First-principles data

thallium chloride (TlCl) (Fm-3m) by PBEsol => computed bandgap 2.1 eV; vs experiment: TlCl (Pm-3m): band gap = 3.2 eV (single crystal, luminescence excitation spectra)
cubic BaF2 (Fm-3m), Li_i⁰ defect, cell size N_atoms = 24 by PBE => computed largest Eg near the Fermi energy 5.991 eV, computed E_LUMO − E_HOMO 0.000 eV; vs experiment: undoped BaF2 (fluorite, Fm-3m): band gap = 10.59 eV (low temperature)
cadmium titanium oxide (CdTi2O5) (Cmcm) by r2SCAN => ΔEf -2.8 eV atom⁻¹
magnesium palladium arsenide (MgPdAs) (F-43m) by PBEsol => atomic volume 18 Å3/atom
strontium cobalt hydride (SrCo2H6) (P-31m), double counting: fixed, kelvin: 600 by PBEsol+DMFT at 600 K with a fixed double counting, paramagnetic => charge gap of the paramagnetic DMFT solution 0.0 eV, DMFT mass enhancement 1/Z 1.9, γ_DMFT per f.u. 42.5 mJ/(mol K²), largest PM-state long-lived site magnetic moment along one axis calculated with DMFT 0.6 μ_B, largest instantaneous local magnetic moment along one axis from DMFT 1.46 μ_B
NaSiB3 (R-3m) by r2SCAN => computed lowest direct bandgap 2.99 eV
lithium titanium selenide (LiTi2Se3) (R-3m) by r2SCAN => ΔEf -1.3 eV atom⁻¹
RbCeO2(OH) (Pmma) by r2SCAN+rVV10 => atomic volume 16 Å3/atom
alpha-NaSbS2 by r2SCAN+rVV10 => computed lowest direct bandgap 1.08 eV; vs experiment: NaSbS2 (alloy, Fm-3m): smallest direct gap = 2.0 eV (film, optical absorption)
magnesium zinc oxide (Mg2ZnO3) (P-3m1), N_O defect (next to 3 Mg and 3 Zn), 1 in every 12 substituted by PBE => total spin magnetic moment of the cell 1 μ_B, highest spin moment of any atom 0.444 μ_B
alpha-GeTe (R3m) by PET-OMAD-S (machine-learned potential) => atomic volume 26 Å3/atom; vs experiment: GeTe (Fm-3m): volume = 27.27 Å³/atom (diffraction)
lithium iron niobium oxide (LiFe2NbO6) (Fdd2) by r2SCAN+U => theoretical density 4.70 g/cc, formation energy ΔEcp relative to the most competing phases 108 meV/atom
ordered W0.5Mo0.5Se1.25Te0.75 (P3m1), Mo_W⁰ defect (next to 6 Se), cell size N_atoms = 36 by rev-vdW-DF2 => mean outward relaxation of the nearest neighbours around the defect 0.000 Å, max. displacement of host atoms 0.005 Å
TaB2PO8 (R3) by r2SCAN+rVV10 => magnetic moment 0.0 Bohr magnetons per atom
ilmenite-type CaPbO3 by G0W0 with spin-orbit coupling => computed bandgap 3.1 eV
YTiSn (P4/nmm), on the lattice of YTiGe by PBEsol => electron-phonon resistivity at 300 K 49 uOhm cm
cadmium bromide (CdBr2), freestanding sheet, bilayer, one layer rotated by 180°, Br over deeper-lying Br by r2SCAN+D3(BJ) => ionization energy 7.6 eV
NaLiTaNbO6 (R3) by PBEsol => atomic volume 11 Å3/atom
lutetium silver fluoride (LuAgF4) (P-1) by HSE06 => ΔEf -3.2 eV atom⁻¹
ZrHfCN (P4/mmm), in the TiHfCN lattice by PBEsol => electron-phonon resistivity at 300 K 9 uOhm cm
barium iridium boride (BaIr2B2) (I4/mmm) by r2SCAN => atomic volume 18 Å3/atom
LiSr4N2F3 (C2/m) by HSE06 => computed lowest direct bandgap 2.56 eV
Pd-Pt-Cd compound PdPtCd2 (P4/mmm) by PBEsol => 300 K nanowire resistivity for a square cross section 8 nm on a side 14.2 uOhm cm
yttrium iron germanide (YFe4Ge2) (P42/mnm), spin polarization neglected by r2SCAN => theoretical density 7.94 g/cc, cohesive energy 4.28 eV atom⁻¹, Fermi-level density of states 1.651 per eV per atom
O1-NiO2 (P-3m1), freestanding sheet, thickness of 2 layers by PBE+D3(BJ) => cleavage energy 0.3 J/m2
zinc-blende BeSe by PBEsol => theoretical density 4.345 g/cc, average nearest-neighbor distance 2.219 Å, a 5.124 Å, mean bond length between the Se site and its 4 nearest neighbours 2.219 Å; vs experiment: density = 4.315 g/cm³ (sphalerite), a = 5.139 Å (sphalerite, 298 K)
RaSrAt4 (Pm) by r2SCAN+rVV10 => computed bandgap 3.1 eV
Li2Mg2GeO5 (P21) by r2SCAN => r2SCAN high-frequency relative permittivity 2.81
V2O4F (Pmmn), double counting: fixed, kelvin: 600 by PBEsol+DMFT at 600 K with a fixed double counting => share of the density of states projected onto magnetic ions at the poorer gap edge in dynamical mean-field theory (0 if there is no gap or a wide band sets it) 0.0 %
HfSTe (P3m1), freestanding sheet, thickness of 4 layers by PBE+D3(BJ) => cleavage energy 0.5 J/m2
copper beryllium phosphide (CuBeP) (P4/nmm) by r2SCAN => ΔEf -0.2 eV atom⁻¹
cesium cobalt oxide (Cs3CoO4) (C2/m) by r2SCAN+U => theoretical density 4.51 g/cc